Computed values

r²SCAN+U+rVV10 run on CrTl3Cl5 (No. 140) finished: V/N = 27.6 Å3/atom
PBE run on CdK2O2 (No. 139) finished: V/N = 22.4 Å3/atom; vs experiment: CdK2O2 (Pbcn): volume = 19.20 Å³/atom (diffraction)
r²SCAN+U run on Na4MgCo2O7 (C2) finished: V/N = 13.7 Å3/atom
r²SCAN+rVV10 run on Zn4TeCl6 (No. 186) finished: V/N = 31.5 Å3/atom
r²SCAN+rVV10 run on IrSbS (No. 31) finished: V/N = 19.2 Å3/atom; vs experiment: IrSbS (Pca21): volume = 18.23 Å³/atom (diffraction)
r²SCAN+rVV10 run on La2Sb (I4/mmm) finished: V/N = 32.5 Å3/atom; vs experiment: volume = 32.32 Å³/atom (diffraction)
PBEsol run on hcp Re (No. 194) finished: V/N = 14.5 Å3/atom; vs experiment: volume = 14.71 Å³/atom (diffraction)
r2SCAN run on ZrHfCN (No. 156) finished: V/N = 12.3 Å3/atom
PET-OMAD-S (machine-learned potential) run on Cr2InAgO8 (No. 82) finished: V/N = 11.3 Å3/atom
r²SCAN+D3(BJ) run on AgLiCl2 (No. 123) finished: V/N = 19.4 Å3/atom
r²SCAN+U run on FePa2O6 (Immm) finished: V/N = 12.4 Å3/atom
r²SCAN+U run on Ca2LaFe3O8 (R-3m) finished: V/N = 13.6 Å3/atom
PET-OMat-S (machine-learned potential) run on HfZrTiN3 (P3m1), +1.6% uniaxial strain along [11-20] finished: V/N = 11.3 Å3/atom
r2SCAN run on HfTa3C4 (No. 123) finished: V/N = 11.4 Å3/atom
r²SCAN+rVV10 run on LiCsTe (No. 51) finished: V/N = 40.4 Å3/atom
r2SCAN run on MoTi3C4 (No. 221) finished: V/N = 10.1 Å3/atom
PET-OMAD-S (machine-learned potential) run on 2H-GaAgO2 finished: V/N = 11.9 Å3/atom; vs experiment: GaAgO2 (Pna21): volume = 13.59 Å³/atom (293 K, diffraction)
r2SCAN run on In2AgNiMgLa (No. 63) finished: V/N = 22.2 Å3/atom
SCC-DFTB (tight binding) run on β-tin Si (I41/amd) finished: V/N = 16.6 Å3/atom; vs experiment: Si (Fd-3m): volume = 20.02 Å³/atom (300 K, diffraction)
PBEsol run on Ag2H (No. 164) finished: V/N = 12.0 Å3/atom
r2SCAN run on InTl5Dy2 (No. 38) finished: V/N = 26.1 Å3/atom
r2SCAN run on Zn3Ru (No. 221) finished: V/N = 13.3 Å3/atom; vs experiment: Zn3Ru (I4/mmm): volume = 13.80 Å³/atom (293 K, diffraction)
r2SCAN run on PtLa2 (No. 166) finished: V/N = 33.5 Å3/atom
r²SCAN+rVV10 run on TiIn2OF4 (No. 62) finished: V/N = 16.0 Å3/atom